First-principles data

Q: What does DFT (PBEsol) give for antifluorite K2Se (under 2 GPa)?
A: The Poisson's ratio (Hill average) is 0.351, the longitudinal speed of sound in a polycrystal is 3.797 km/s, the transverse speed of sound in a polycrystal is 1.819 km/s and the elastic Debye temperature is 189.2 K.

Task: estimate the PBE+D3(BJ) result for cubic BaCl2 in Fm-3m.
Answer: Poisson's ratio (Hill average) 0.328, longitudinal speed of sound in a polycrystal 3.674 km/s, transverse speed of sound in a polycrystal 1.858 km/s and elastic Debye temperature 194.8 K

Task: estimate the DFT (PBEsol) result for AlN in F-43m.
Answer: Poisson's ratio (Hill average) 0.253, longitudinal speed of sound in a polycrystal 10.54 km/s, transverse speed of sound in a polycrystal 6.061 km/s and elastic Debye temperature 915.2 K
Experiment gives AlN (P63mc) a Poisson's ratio of 0.24 (ceramic, substrate material), a longitudinal speed of sound of 11350 m/s, or 11.35 km/s, a transverse speed of sound of 6.27 km/s (ceramic, density 3.23 g/cm3) and a Debye temperature of 1150 K (298 K).

Task: estimate the DFT (PBEsol) result for rock-salt SrSe in Fm-3m (+0.75% uniaxial strain along [001]).
Answer: Poisson's ratio (Hill average) 0.233, longitudinal speed of sound in a polycrystal 4.234 km/s, transverse speed of sound in a polycrystal 2.500 km/s and elastic Debye temperature 265.7 K

Q: What does DFT (PBEsol) give for zinc-blende ZnO (under uniaxial strain of +1.2% in the [110] direction)?
A: The Poisson's ratio (Hill average) is 0.376, the longitudinal speed of sound in a polycrystal is 5.868 km/s, the transverse speed of sound in a polycrystal is 2.614 km/s and the elastic Debye temperature is 385.6 K.
Experiment gives unstrained ZnO (P63mc) a Poisson's ratio of 0.345 (isotropic average of measured elastic constants), a longitudinal speed of sound of 6.33 km/s and a transverse speed of sound of 2.945 km/s (300 K). Experiment gives unstrained ZnO (wurtzite, P63mc) a Debye temperature of 416 K (extrapolated to 0 K).

Task: estimate the DFT (PBEsol) result for B1 SrO.
Answer: Poisson's ratio (Hill average) 0.238, longitudinal speed of sound in a polycrystal 5.834 km/s, transverse speed of sound in a polycrystal 3.420 km/s and elastic Debye temperature 439.7 K
As measured, it has a Poisson's ratio of 0.212 (300 K, Hill average of single-crystal elastic constants), a longitudinal speed of sound of 5.817 km/s (rock salt, single crystal, 298 K, Hill average from single-crystal constants, ultrasonic pulse), a transverse speed of sound of 3.435 km/s (rock salt, single crystal, 298 K, Hill average from single-crystal constants, ultrasonic pulse) and a Debye temperature of 446 K (rock salt, calorimetric, from very high temperature heat capacity).

Q: What does r2SCAN meta-GGA give for vacancy-ordered double perovskite Rb2PtCl6 (at the lattice parameters of Cs2PtCl6)?
A: The Poisson's ratio (Hill average) is 0.195, the longitudinal speed of sound in a polycrystal is 2.042 km/s, the transverse speed of sound in a polycrystal is 1.258 km/s and the elastic Debye temperature is 132.3 K.

Q: What does DFT (PBEsol) give for NaCl-type ScAs (under 15 GPa)?
A: The Poisson's ratio (Hill average) is 0.290, the longitudinal speed of sound in a polycrystal is 6.569 km/s, the transverse speed of sound in a polycrystal is 3.572 km/s and the elastic Debye temperature is 456.9 K.

Task: estimate the DFT (PBEsol) result for rock-salt MgSe in Fm-3m, cubic (under uniaxial strain of +1.5% in the [110] direction).
Answer: Poisson's ratio (Hill average) 0.220, longitudinal speed of sound in a polycrystal 5.356 km/s, transverse speed of sound in a polycrystal 3.210 km/s and elastic Debye temperature 387.0 K

Q: What does DFT (PBEsol) give for AlAs?
A: The Poisson's ratio (Hill average) is 0.269, the Vickers hardness (empirical estimate) is 5.976 GPa, the longitudinal speed of sound in a polycrystal is 5.817 km/s, the transverse speed of sound in a polycrystal is 3.273 km/s and the elastic Debye temperature is 381.8 K.
Measurements on it find a Poisson's ratio of 0.27, a Knoop hardness of 5 GPa, a longitudinal speed of sound of 5.7 km/s (approximate, derived from GaAs/AlAs superlattice line frequencies with elastic model, along growth axis, Raman folded acoustic phonons) and a Debye temperature of 417 K (cubic, 300 K).

Q: What does rev-vdW-DF2 give for BN in F-43m, cubic?
A: The Poisson's ratio (Hill average) is 0.119, the Vickers hardness (empirical estimate) is 57.90 GPa, the longitudinal speed of sound in a polycrystal is 15.97 km/s, the transverse speed of sound in a polycrystal is 10.51 km/s and the elastic Debye temperature is 1892 K.
Experiment gives it a Poisson's ratio of 0.12 (cubic, polycrystal, 298 K), a Knoop hardness of 48 GPa (cubic, single crystal), a longitudinal speed of sound of 16420 m/s (zinc blende, average calculated from measured elastic moduli), a transverse speed of sound of 11200 m/s, or 11.2 km/s (zinc blende, orientational average, inelastic X-ray scattering) and a Debye temperature of 1700 K (zincblende).

Task: estimate the DFT (PBEsol) result for zinc-blende GaAs in F-43m (-4.5% biaxial strain in the (111) plane).
Answer: Poisson's ratio (Hill average) 0.294, longitudinal speed of sound in a polycrystal 5.193 km/s, transverse speed of sound in a polycrystal 2.804 km/s and elastic Debye temperature 336.8 K
As measured, unstrained GaAs (F-43m) has a Poisson's ratio of 0.24, a longitudinal speed of sound of 5.09 km/s (298 K), a transverse speed of sound of 3.35 km/s (300 K) and a Debye temperature of 344 K (0 K).

Task: estimate the PET-OMAD-S (machine-learned potential) result for ZrNiSn half-Heusler.
Answer: Poisson's ratio (Hill average) 0.266, longitudinal speed of sound in a polycrystal 5.228 km/s, transverse speed of sound in a polycrystal 2.953 km/s and elastic Debye temperature 369.0 K
In experiments on it, the Poisson's ratio is 0.262 (half-Heusler, polycrystal, RUS) and the Debye temperature is 398 K (from elastic constants, speeds of sound).

Task: estimate the PET-OMAD-S (machine-learned potential) result for antiperovskite La3AlN in Pm-3m.
Answer: Poisson's ratio (Hill average) 0.297, longitudinal speed of sound in a polycrystal 4.236 km/s, transverse speed of sound in a polycrystal 2.275 km/s and elastic Debye temperature 255.2 K

Q: What does DFT (PBEsol) give for zinc-blende CdS in F-43m?
A: The Poisson's ratio (Hill average) is 0.370, the longitudinal speed of sound in a polycrystal is 4.185 km/s, the transverse speed of sound in a polycrystal is 1.903 km/s and the elastic Debye temperature is 219.0 K.
Measurements on CdS (P63mc) find a longitudinal speed of sound of 4.5 km/s (300 K). Measurements on CdS (hexagonal, P63mc) find a Poisson's ratio of 0.38 (polycrystal, 293 K) and a Debye temperature of 215 K. Measurements on CdS (hexagonal, class 6mm, P63mc) find a transverse speed of sound of 1800 m/s (piezoelectrically stiffened shear mode v4D).

Task: estimate the DFT (PBEsol) result for CsCaH3 in Pm-3m, cubic.
Answer: Poisson's ratio (Hill average) 0.178, longitudinal speed of sound in a polycrystal 4.112 km/s, transverse speed of sound in a polycrystal 2.574 km/s and elastic Debye temperature 318.1 K

Task: estimate the DFT (PBEsol) result for A15 Ti3Hg in Pm-3n, cubic.
Answer: Poisson's ratio (Hill average) 0.257, longitudinal speed of sound in a polycrystal 5.255 km/s, transverse speed of sound in a polycrystal 3.007 km/s and elastic Debye temperature 388.4 K

Q: What does r2SCAN meta-GGA give for Na3AgO in Pm-3m, cubic?
A: The Poisson's ratio (Hill average) is 0.235, the longitudinal speed of sound in a polycrystal is 4.655 km/s, the transverse speed of sound in a polycrystal is 2.741 km/s and the elastic Debye temperature is 337.1 K.

Task: estimate the DFT (PBEsol) result for antifluorite Li2Se.
Answer: Poisson's ratio (Hill average) 0.197, longitudinal speed of sound in a polycrystal 4.926 km/s, transverse speed of sound in a polycrystal 3.027 km/s and elastic Debye temperature 382.9 K

Task: estimate the DFT (PBEsol) result for cubic Rb2Se.
Answer: Poisson's ratio (Hill average) 0.303, longitudinal speed of sound in a polycrystal 2.748 km/s, transverse speed of sound in a polycrystal 1.459 km/s and elastic Debye temperature 140.0 K

Task: estimate the DFT (PBEsol) result for AlSb.
Answer: Poisson's ratio (Hill average) 0.271, Vickers hardness (empirical estimate) 4.406 GPa, longitudinal speed of sound in a polycrystal 4.681 km/s, transverse speed of sound in a polycrystal 2.626 km/s and elastic Debye temperature 282.6 K
Experiment gives AlSb (F-43m) a Poisson's ratio of 0.268 (isotropic average of measured elastic constants), a Knoop hardness of 4 GPa, a longitudinal speed of sound of 4.85 km/s (298 K), a transverse speed of sound of 2.84 km/s and a Debye temperature of 294 K.

Q: What does DFT (PBE) give for rock-salt ScN in Fm-3m?
A: The Poisson's ratio (Hill average) is 0.190, the longitudinal speed of sound in a polycrystal is 9.763 km/s, the transverse speed of sound in a polycrystal is 6.042 km/s and the elastic Debye temperature is 879.6 K.
Experiment gives ScN (Fm-3m) a Debye temperature of 721 K.

Q: What does DFT (PBE) give for LiF?
A: The Poisson's ratio (Hill average) is 0.217, the longitudinal speed of sound in a polycrystal is 7.218 km/s, the transverse speed of sound in a polycrystal is 4.341 km/s and the elastic Debye temperature is 705.3 K.
Experimentally, LiF (Fm-3m) has a Poisson's ratio of 0.225, a longitudinal speed of sound of 7.16 km/s, a transverse speed of sound of 4.308 km/s (rock salt, 298 K, adiabatic, Hill average from single-crystal constants, ultrasonic pulse) and a Debye temperature of 736 K (calorimetric).

Task: estimate the DFT (PBEsol) result for zinc-blende GaN.
Answer: Poisson's ratio (Hill average) 0.264, Vickers hardness (empirical estimate) 15.88 GPa, longitudinal speed of sound in a polycrystal 7.330 km/s, transverse speed of sound in a polycrystal 4.151 km/s and elastic Debye temperature 610.8 K
In experiments on it, the Knoop hardness is 1830 kgf/mm² (zincblende). In experiments on GaN (P63mc), the Poisson's ratio is 0.183 (298 K), the longitudinal speed of sound is 7.799 km/s (single crystal, average of measured single-crystal elastic constants) and the transverse speed of sound is 4.44 km/s (from the single-crystal elastic constants). In experiments on GaN (wurtzite, P63mc), the Debye temperature is 600 K.

Q: What does DFT (PBEsol) give for B1 SrS (under uniaxial strain of +0.5% in the [001] direction)?
A: The Poisson's ratio (Hill average) is 0.231, the longitudinal speed of sound in a polycrystal is 5.137 km/s, the transverse speed of sound in a polycrystal is 3.038 km/s and the elastic Debye temperature is 335.3 K.

Task: estimate the DFT (PBE) result for antifluorite K2O in Fm-3m, cubic.
Answer: Poisson's ratio (Hill average) 0.303, longitudinal speed of sound in a polycrystal 4.400 km/s, transverse speed of sound in a polycrystal 2.338 km/s and elastic Debye temperature 275.9 K

Task: estimate the DFT (PBEsol) result for W in Im-3m.
Answer: Poisson's ratio (Hill average) 0.295, longitudinal speed of sound in a polycrystal 5.230 km/s, transverse speed of sound in a polycrystal 2.819 km/s, elastic Debye temperature 374.3 K and density of states within about 0.4 eV of the Fermi level 0.487 states/eV per atom
In the lab, it shows a Poisson's ratio of 0.28 (bcc), a longitudinal speed of sound of 5410 m/s (polycrystal, drawn), a transverse speed of sound of 2.89 km/s (polycrystal, 295 K) and a Debye temperature of 315 K (average value).

Task: estimate the DFT (PBEsol) result for β-SiC ((110) in-plane biaxial strain of +2%).
Answer: Poisson's ratio (Hill average) 0.145, longitudinal speed of sound in a polycrystal 11.80 km/s, transverse speed of sound in a polycrystal 7.601 km/s and elastic Debye temperature 1128 K
Experiment gives SiC (P63mc) a transverse speed of sound of 7.64 km/s (ceramic, pressureless sintered Enhanced Hexoloy, residual porosity, density 3.156 g/cm3, ultrasonic). Experiment gives unstrained SiC (3C, F-43m) a Debye temperature of 1200 K (quoted as acoustic-phonon Debye temperature, approximate). Experiment gives unstrained SiC (cubic, F-43m) a longitudinal speed of sound of 11.2 km/s. Experiment gives unstrained SiC (β, F-43m) a Poisson's ratio of 0.17.

Task: estimate the DFT (PBE) result for NaZnF3 in Pm-3m.
Answer: Poisson's ratio (Hill average) 0.324, longitudinal speed of sound in a polycrystal 5.579 km/s, transverse speed of sound in a polycrystal 2.847 km/s and elastic Debye temperature 401.2 K

Q: What does r2SCAN meta-GGA give for TiNbMo2 in P2/m, monoclinic?
A: The Poisson's ratio (Hill average) is 0.368, the longitudinal speed of sound in a polycrystal is 5.728 km/s, the transverse speed of sound in a polycrystal is 2.617 km/s and the elastic Debye temperature is 346.6 K.

Q: What does DFT (PBE) give for B2 IrAl in Pm-3m, cubic?
A: The Poisson's ratio (Hill average) is 0.328, the longitudinal speed of sound in a polycrystal is 5.135 km/s, the transverse speed of sound in a polycrystal is 2.600 km/s and the elastic Debye temperature is 362.5 K.

Task: estimate the DFT (PBE) result for rock-salt NaBr.
Answer: Poisson's ratio (Hill average) 0.258, longitudinal speed of sound in a polycrystal 3.339 km/s, transverse speed of sound in a polycrystal 1.908 km/s and elastic Debye temperature 209.0 K
Experiment gives it a Poisson's ratio of 0.27 (single crystal, 300 K, isotropic average of handbook single-crystal elastic constants), a longitudinal speed of sound of 3.28 km/s (at 298 K), a transverse speed of sound of 1.885 km/s (298 K) and a Debye temperature of 213.4 K (rock salt, 298 K, from elastic constants, Hill average of room-temperature elastic constants).